Calculated properties

orthorhombic PdSeS [P2₁2₁2₁] was studied in HSE, where its calculated smallest direct gap equals 1.30 eV. Experimentally, PdSeS (alloy, Pbca) has a band gap of 0.65 eV.

Within r2SCAN+rVV10, orthorhombic Ti₅Si₂Sb₂ [Cmce] (partner: Mg(0001), face: (0 0 1)) is found to have a r2SCAN+rVV10 work of adhesion Wad with Mg(0001) of 1.58 J m⁻².

rhombohedral Np-Mn-Ir compound Np₂MnIr₃ [R3̄m] was studied in r²SCAN, where its average Bader volume of Np equals 18.8 Å3, its average Bader volume of Mn equals 11.3 Å3 and its average Bader volume of Ir equals 19.6 Å3.

Within r²SCAN, hexagonal calcium iron silicide CaFe₃Si₂ [P6/mmm] is found to have a N_3d(EF) of Ca in states/(eV·Ca atom) of 0.41, a N_3d(EF) of Fe in states/(eV·Fe atom) of 0.82 and a N_3p(EF) of Si in states/(eV·Si atom) of 0.16.

trigonal Hf-Ni-Ga-Al compound Hf₂Ni₄GaAl [P3̄m1] was studied in r²SCAN, where its plasma energy equals 4.44 eV, its RMS Fermi velocity equals 4.25 ×10⁵ m/s, its ρλ equals 11.4 ×10⁻¹⁶ Ω m², its lowest plasma frequency ωp equals 3.48 eV, its max. plasma freq. equals 4.85 eV and its ρλ product along the best axis equals 9.70 ×10⁻¹⁶ Ω m².

Within r2SCAN+rVV10, tetragonal AlInAs₂(100) [zincblende (110)] on a tetragonal InGaP₂(112) [zincblende (110)] substrate, coincidence cell 4 (remark: not checked against measurements) is found to have an Ev(AlInAs₂) - Ev(InGaP₂) of 0.26 eV and an Ec(AlInAs₂) - Ec(InGaP₂) of 0.01 eV.

rhombohedral barium calcium sulfide Ba₄CaS₅ [R3̄m] was studied in r2SCAN+rVV10, where its bandgap pressure coefficient αP equals -36.8 meV/GPa, its calculated bandgap volume deformation potential αV equals 1.80 eV, its calculated slope of the minimum direct gap vs. ln(V/V0) equals 2.12 eV and its modulus of hydrostatic compression equals 48.9 GPa.

Within r2SCAN+rVV10 with HSE06 band edges, orthorhombic RuP₂(101) on an orthorhombic Sr₃As₄(110) substrate is found to have an Ev(RuP₂) - Ev(Sr₃As₄) of -0.23 eV and an Ec(RuP₂) - Ec(Sr₃As₄) of -0.31 eV.

Within r²SCAN, MgNbIrCu [F-43m] is found to have a net spin magnetisation including spin-orbit coupling of 0.00 μB per formula unit.

SiSSe [Ima2] (at 8 GPa) was studied in GLLB-SC, where its calculated Eg (direct) equals 3.374 eV.

Within r2SCAN+rVV10, orthorhombic rubidium thallium bromide RbTl₄Br₅ [Immm] is found to have a density of states effective mass for electrons of 1.1 m_e, an effective density of states in the conduction band at 300 K of 3e+19 cm⁻³, an E_CB2 − E_CB1 of 0.20 eV, an effective mass (holes) of 0.76 m_e, a m*_DOS,h of 1.8 m_e and a Nv at 300 K of 6.1e+19 cm⁻³.

orthorhombic cadmium beryllium telluride CdBeTe₂ [Pna2₁] (at T = 300 K) was studied in r2SCAN+rVV10, where its upper cut-off frequency enclosing 50% of the integrated spectral thermal conductivity κ(ω) for 100 nm grains equals 41 cm⁻¹ and its upper cut-off frequency enclosing 90% of the integrated spectral thermal conductivity κ(ω) for 100 nm grains equals 119 cm⁻¹.